Laboratory data

compound, source, cell volume
"XeF2 (I4/mmm, 6 atoms per cell, diffraction)", lab-measured, "130.1 Å³, or 21.69 Å³ per atom"
"CeSiRu (P4/nmm, 6 atoms per cell, polycrystal, X-ray powder diffraction)", lab-measured, "122.9 Å³, or 20.49 Å³ per atom"
"NdH4C6N2O7 (C2/c, 160 atoms per cell, 173 K, diffraction)", lab-measured, "1892 Å³, or 11.82 Å³ per atom"
"MgAg (Pm-3m, Z = 1, diffraction)", lab-measured, "33.7 Å³, or 16.85 Å³ per atom"
"SrCrF4 (I4/mcm, Z = 4, diffraction)", lab-measured, "351.4 Å³, or 14.64 Å³ per atom"
"Ti2O (hexagonal, P-3m1, Z = 1)", lab-measured, "36.74 Å³, or 12.25 Å³ per atom"
"Ru2MnSn (L21, Fm-3m, Z = 4, 298 K)", lab-measured, "240.3 Å³, or 15.02 Å³ per atom"
"K3Nb3B2O12 (Pmc21, Z = 4, diffraction)", lab-measured, "1053 Å³, or 13.17 Å³ per atom"
"PrNb3O9 (P21/c, Z = 4, 293 K, diffraction)", lab-measured, "667.8 Å³, or 12.84 Å³ per atom"
"CeMnAsO (P4/nmm, 8 atoms per cell, quoted from Nientiedt et al. 1997)", lab-measured, "149.5 Å³, or 18.69 Å³ per atom"
"K2Fe3P4H4O16 (P21/c, Z = 2, 173 K, diffraction)", lab-measured, "688.5 Å³, or 11.87 Å³ per atom"
"PtV3 (A15, Pm-3n, 8 atoms per cell)", lab-measured, "111.6 Å³, or 13.95 Å³ per atom"